First-principles data

B₂NP (Amm2), -1.5% uniaxial deformation along [100] by PET-MAD-S 1.6+D3(BJ) (machine-learned potential) → volume 10.4 Å³/atom
Er3TlB (Pm-3m) by r²SCAN → volume 24.4 Å³/atom
Ba₃CaTi₄O₁₂ (Pmm2) by r²SCAN → energy of formation -3.40 eV/atom
LiCoNbO₄ (Cmc2₁) by r2SCAN+U → volume 10.9 Å³/atom
Mn₂OSe (P4̄m2) by r2SCAN+rVV10 → density 5.04 g/cm³, energy above competing phases 43 meV/atom, cohesive energy 4.50 eV/atom
V₆NiSn (Pm3̄) by r²SCAN → net moment 0.48 μB/atom
LiScS₂ (R3̄m), +2.25% uniaxial deformation along [11̄00] by PBE0 → calculated smallest direct gap 4.239 eV
K₃LaF₆ (P2₁/c) by r²SCAN → calculated least direct gap 7.08 eV
CaPt₃P (P4/nmm) by GGA-PBEsol → density 12.62 g/cm³, states at Fermi level 0.46 per eV per atom
FeICl (I2₁2₁2₁) by r2SCAN+U → largest atomic moment 3.49 μB, magnetisation 0.00 T, lead of parallel spins over the best other order -24 meV per magnetic atom
InAl₂P₂As (I4̄m2) by revPBE → hole mass (harmonic mean over directions) 0.259 m_e
Pb2DyNbO6 (R3) by r2SCAN, an upper bound → depth of the polar well 13.9 meV per atom, barrier to reversing the polarisation 13.9 meV per atom
Y₆Cu₃I₂₅ (Cm) by HSE06 → calculated least direct gap 1.65 eV
L12 Pt₃In (Pm3̄m) by GGA-PBEsol → density 18.26 g/cm³, mean distance to the nearest neighbour 2.823 Å, lattice constant a 3.993 Å, mean distance from the Pt site to its 12 nearest neighbours 2.823 Å; vs experiment: density 18.33 g/cm³ (yixunite, given as specific gravity), a = 3.992 Å (L1_2)
BeO (P42/mnm), +1.5% shear strain between [100] and [001] by HSE06 → calculated smallest direct gap 9.138 eV; vs experiment: unstrained BeO (P63mc): band gap 10.6 eV
ordered MnSb₀.₂₅As₀.₇₅ (P6̄m2) by r²SCAN → density 6.36 g/cm³, energy above competing phases 27 meV/atom, cohesive energy 3.37 eV/atom, states at Fermi level 0.42 per eV per atom
C15 YAl₂ by WC → volume 19.9 Å³/atom
Cs₂TeF₆ (Fm3̄m) by r²SCAN → density 4.19 g/cm³, cohesive energy 3.58 eV/atom
WSSe (P3̄m1), sheet, 4 layers thick by PBE+D3(BJ) → cleavage energy 0.63 J/m2
Mn₆PdAu₂ (Immm), double counting: fixed, kelvin: 600 by PBEsol+DMFT at 600 K with a fixed double counting → magnetic ions' share of the states at the poorer edge of the gap by DMFT, taken as 0 if there is no gap or a wide band sets it 0.0 %
TiVC (R3m) by GGA-PBEsol (remark: without LO-TO splitting) → top optical phonon 701 cm-1
delafossite AgInO2 (R-3m), -0.5% biaxial strain in the (0001) plane by SCAN → volume 14.6 Å³/atom; vs experiment: unstrained AgInO2 (R-3m): volume 14.63 Å³/atom (diffraction)
antifluorite Be₂C, (001)-plane biaxial strain: -1.5% by GGA-PBEsol (remark: without LO-TO splitting) → top optical phonon 748 cm-1
SnO₂ (I4̄2d) by mBJ → mean electron mass 0.67 m_e; vs experiment: SnO2 (P42/mnm): electron mass 0.3 m_e (density-of-states)